Calculated properties

SCAN gives bismuth scandium oxide (BiScO3) in R3c a calculated E_g of 3.40 eV. r2SCAN gives Ba2Pd6ZnP in R-3m a closest Pd–P contact distance of 2.34 Å, a closest Pd–Zn contact distance of 2.56 Å and a closest Ba–Pd contact distance of 3.36 Å. r2SCAN+rVV10 gives a-Si17.4Ge7.2Al6.1Ca5.4O63.8 (remark: a learned potential made the glass) a ρ of 2.849 g cm⁻³, a Young's modulus E of 65.594 GPa, a ⟨CN_cation⟩ of 4.371, a mean bond length of 1.843 Å and an energy of formation ΔE_f of -2.787 eV per atom. HSE06 gives magnesium mercury oxide (MgHg7O8) in P3m1 a mass density of 9.64 g cm⁻³ and an energy relative to competing phases of 167 meV atom⁻¹. HSE06 predicts that the Sc-Zr-Ni-Al compound ScZrNi4Al2 in P-6m2 has a density of states N(E) averaged over approximately E_F ± 0.2 eV of 0.591 states/eV per atom, a G_VRH of 46.23 GPa, a Young's modulus (Voigt–Reuss–Hill average) of 125.0 GPa, a stiffness matrix element C11 of 216.1 GPa, a stiffness matrix element C12 of 116.1 GPa and a stiffness matrix element C13 of 102.4 GPa. r2SCAN gives Ta8Nb2Al in P-1 an average net Bader charge per Ta atom of -0.03 e, an average net Bader charge per Nb atom of 0.15 e and an average net Bader charge per Al atom of -0.06 e. PBEsol gives Na6S2Se in I4/mmm a ΔE_f of -1.06 eV per atom. HSE06 predicts that CoLi2GeO4 in Pc has a calculated E_g (direct) of 4.04 eV. HSE06 predicts that the V-Au compound VAu4 in C2/m ((100) plane strained biaxially by +2%) has a net spin moment of 0.00 μB/atom. In experiments on unstrained VAu4 (I4/m), the saturation moment per atom is 0.2013 μB (pulsed-field magnetization). r2SCAN+rVV10 predicts that cadmium diarsenide (CdAs2) in Pna21 (elements: metals) has a lowest antisite pair formation energy of 1.86 eV. PBEsol+SOC gives copper nickel oxide (CuNiO2) in C2/m a density of states N(E) averaged over approximately E_F ± 0.4 eV of 0.510 states/eV per atom, a maximum site-projected spin moment of 0.767 Bohr magnetons and a magnitude of the largest atomic orbital magnetic moment of 0.055 Bohr magnetons. r2SCAN gives the La-Cu-Ag-In compound La3Cu2AgIn3 in P-62m a free-carrier plasma frequency of 2.50 eV, a Fermi-surface rms average of v_F of 3.00 ×10⁵ m/s, a ρ_0 × λ of 25.8 ×10⁻¹⁶ Ω m², a min. plasma freq. of 2.15 eV, a maximum plasma frequency of 3.09 eV and a best-axis ρλ of 16.6 ×10⁻¹⁶ Ω m². r2SCAN gives a-ZrO2 with a crystalline TaZrN2 overlayer, with 7 O/nm² at the interface (remark: a learned potential made the glass; this method failed its lab check) a metal gate effective work function of 4.291 eV. r2SCAN predicts that titanium cobalt germanide (Ti4Co7Ge) in P-3m1 has a G of 60 GPa and an elastic modulus of 161 GPa. r2SCAN with HSE06 band edges predicts that thulium at the mercury position in HgAg2GeS4 in Pc (remark: 4f levels left out) has a (+/0) defect level above the top of the valence band of 1.52 eV and a (+/0) defect level below the bottom of the conduction band of 0.01 eV. r2SCAN gives La6MnGe2S14 in P3 a compression modulus of 64 GPa. r2SCAN+U predicts that Sr4Fe4O11 in Cmmm has a relative change in cell parameter a (%) for a relative volume change of 1% of 0.42, an axial strain ε_b (%) at a volume strain of 1% of 0.28 and a percentage change in lattice constant c for a volume change of 1% of 0.31. r2SCAN+SOC gives AuTeI in P21/c (remark: The undoped crystal's own electrons and holes change the coefficient by 10 μV/K or more up to 10¹⁸ per cm³ at 600 K and up to 10¹⁹ at 900 K, and the second set's often at heavier doping and lower temperature too. Those values hang on the gap, and on giving electrons and holes the same relaxation time. r2SCAN usually makes a gap too narrow. HSE06 gives these bands a gap of 1.15 eV) a S (undoped, highest-σ direction, 600 K) of 30 μV/K, a S (undoped, highest-σ direction, 900 K) of 8 μV/K, a S (undoped, second-best conducting axis, 600 K) of -468 μV/K, a S (undoped, second-best conducting axis, 900 K) of -336 μV/K, an intrinsic thermopower along the third most conductive direction at 600 K of 76 μV/K and an intrinsic thermopower along the third most conductive direction at 900 K of 108 μV/K. HSE06 gives potassium sodium neptunium bromide (K2NaNpBr8) in P2/m a calculated E_g of 2.07 eV. r2SCAN+SOC gives sodium trichloromercurate (NaHgCl3) in Pnma an electronic band gap at the r2SCAN+SOC level of 3.05 eV. r2SCAN gives the Sr-Rh-Zn compound Sr4RhZn3 in Pmm2 a closest Rh–Zn contact distance of 2.52 Å, a nearest-neighbour spacing d(Zn–Zn) of 2.57 Å, a closest Sr–Rh contact distance of 3.09 Å and a closest Sr–Zn contact distance of 3.18 Å. r2SCAN gives the Fe-Ga-Al compound FeGa2Al6 in P-62m a net spin moment of 0.05 μB/atom. r2SCAN predicts that the (0001) surface of terbium cobalt iodide (Tb2Co2I) in P63/mmc (outermost layer half a plane of I, subsurface Tb) has a Δz of surface I (positive away from the slab center) of -0.16 Å. r2SCAN+rVV10 gives cesium bromide (CsBr2) in I4/mmm an electric field gradient V_zz at Cs of 2.72 ×10²¹ V/m², a Cs quadrupolar asymmetry parameter η_Q of 0.00, a modulus of the cesium nuclear quadrupole coupling e²Qq/h of 0.226 MHz and a highest pure quadrupole resonance frequency of cesium of 0.048 MHz. r2SCAN+SOC predicts that Ga2TiO5 in C2/c has a spin splitting of the valence band of 0.00 meV, a spin-splitting parameter α of the valence band of 0.00 eV Å, a SOC-induced conduction-band spin splitting of 0.00 meV and a spin-splitting parameter α of the conduction band of 0.00 eV Å. r2SCAN gives AlCuSeS in Cc a ΔE_f of -0.86 eV per atom. r2SCAN gives copper gold antimonide (CuAu14Sb) in Amm2 a DOS(E_F) (with SOC) of 0.36 per eV per atom. r2SCAN predicts that tantalum niobium boride (Ta2Nb3B6) in Cmmm has an absorption cross section per particle volume (C_abs/V) for a small sphere immersed in water, 400 to 700 nm of 14 μm²/μm³ and an absorption cross section per particle volume (C_abs/V) for a small sphere immersed in water, 700 to 1350 nm of 5.1 μm²/μm³. r2SCAN predicts that the Ti-Nb-Ru compound TiNbRu2 in P4/mmm has a lowest q = 0 optical phonon frequency ν_opt (minus sign if imaginary) of 113.6 cm-1. r2SCAN predicts that scandium iron germanide (Sc3Fe4Ge4) in Immm has a Sc 3d contribution to N(E_F) in states per eV per Sc atom of 0.77, a Fe 3d contribution to N(E_F) in states per eV per Fe atom of 0.95, a Ge 4s contribution to N(E_F) in states per eV per Ge atom of 0.011 and a Ge 4p contribution to N(E_F) in states per eV per Ge atom of 0.16. r2SCAN predicts that the Fe-Pd-In compound FePd8In2 in Immm has a Fe 3d contribution to N(E_F) in states per eV per Fe atom of 0.97, a Pd 4d contribution to N(E_F) in states per eV per Pd atom of 0.43, an In 5s contribution to N(E_F) in states per eV per In atom of 0.092 and an In 5p contribution to N(E_F) in states per eV per In atom of 0.36. r2SCAN0 gives demicheleite-(Cl) (bismuth thiochloride) a calculated E_g of 3.62 eV. In the lab, it shows a band gap of 1.89 eV (SbSI type).